DFT results

Task: estimate the r2SCAN result for CCrNi (space group Pmn21).
Answer: largest atomic moment 2.18 μB, magnetisation 0.00 T, size of the spin polarisation at Fermi level 0.00 % and lead of parallel spins over the best other order -33 meV per magnetic atom

Task: estimate the r2SCAN result for D023 MnPd3 (space group I4/mmm).
Answer: largest atomic moment 4.20 μB, magnetisation 0.00 T, size of the spin polarisation at Fermi level 0.00 % and lead of parallel spins over the best other order -35 meV per magnetic atom
As measured, it has an ordered moment of 4.1 μB (tetragonal, for Mn, 77 K).

Q: What does r2SCAN+U give for Na3MoO4 (space group P-1) (remark: the magnetic order is undecided)?
A: The largest atomic moment is 0.50 μB, the magnetisation is 0.12 T and the lead of parallel spins over the best other order is 0.2 meV per magnetic atom.

Q: What does r2SCAN give for MnN5Y4 (space group P3m1)?
A: The largest atomic moment is 3.63 μB, the magnetisation is 0.07 T, the size of the spin polarisation at Fermi level is 46 % and the lead of parallel spins over the best other order is -237 meV per magnetic atom.

Q: What does r2SCAN give for La3Ru7 (space group R-3m) (remark: the magnetic order is undecided)?
A: The largest atomic moment is 0.86 μB, the magnetisation is 0.14 T and the size of the spin polarisation at Fermi level is 17 %.

Q: What does r2SCAN+U give for olivine lithium cobalt arsenate?
A: The largest atomic moment is 2.61 μB, the magnetisation is 0.00 T and the lead of parallel spins over the best other order is -13 meV per magnetic atom.

Task: estimate the r2SCAN result for Al4ScV2 (space group I4/mmm).
Answer: largest atomic moment 1.57 μB, magnetisation 0.00 T, size of the spin polarisation at Fermi level 0.00 % and lead of parallel spins over the best other order -133 meV per magnetic atom

Q: What does r2SCAN+U give for AuFeO2 (space group P42/mcm)?
A: The largest atomic moment is 3.76 μB, the magnetisation is 0.00 T and the lead of parallel spins over the best other order is -40 meV per magnetic atom.

Q: What does rev-vdW-DF2 give for manganese aluminium boride MAB phase?
A: The largest atomic moment is 0.65 μB, the magnetisation is 0.00 T, the size of the spin polarisation at Fermi level is 0.00 % and the lead of parallel spins over the best other order is -18 meV per magnetic atom.
Experiment gives it an ordered moment of 0.71 μB (for Mn, at 1.6 K, by neutron diffraction).

Task: estimate the r2SCAN result for Cu3Mn2O4S4Sr4 (space group Ibam) (remark: the magnetic order is undecided).
Answer: largest atomic moment 3.62 μB, magnetisation 0.00 T, size of the spin polarisation at Fermi level 0.00 % and lead of parallel spins over the best other order -3 meV per magnetic atom

Q: What does r2SCAN give for L12 MnZn3 (space group Pm-3m)?
A: The largest atomic moment is 3.56 μB, the magnetisation is 0.00 T, the size of the spin polarisation at Fermi level is 0.00 % and the lead of parallel spins over the best other order is -39 meV per magnetic atom.
As measured, MnZn3 (α) has an ordered moment of 2.5 μB (for Mn, neutron diffraction).

Task: estimate the r2SCAN+rVV10 result for B2Fe2Ta (space group Cmmm).
Answer: largest atomic moment 2.47 μB, magnetisation 0.00 T, size of the spin polarisation at Fermi level 0.00 % and lead of parallel spins over the best other order -73 meV per magnetic atom

Task: estimate the r2SCAN result for CrN2W (space group R-3m).
Answer: largest atomic moment 1.34 μB, magnetisation 0.08 T, size of the spin polarisation at Fermi level 8 % and lead of parallel spins over the best other order -18 meV per magnetic atom

Task: estimate the r2SCAN result for L21 Au2GdIn (remark: the magnetic order is undecided).
Answer: largest atomic moment 7.08 μB, magnetisation 0.00 T, size of the spin polarisation at Fermi level 0.00 % and lead of parallel spins over the best other order -2 meV per magnetic atom

Task: estimate the r2SCAN result for Ba3IrO5 (space group C2/m).
Answer: largest atomic moment 0.45 μB, magnetisation 0.00 T and lead of parallel spins over the best other order -14 meV per magnetic atom

Task: estimate the r2SCAN+rVV10 result for AgF6U (space group P42/mcm) (remark: the magnetic order is undecided).
Answer: largest atomic moment 0.89 μB, magnetisation 0.00 T and lead of parallel spins over the best other order 0.0 meV per magnetic atom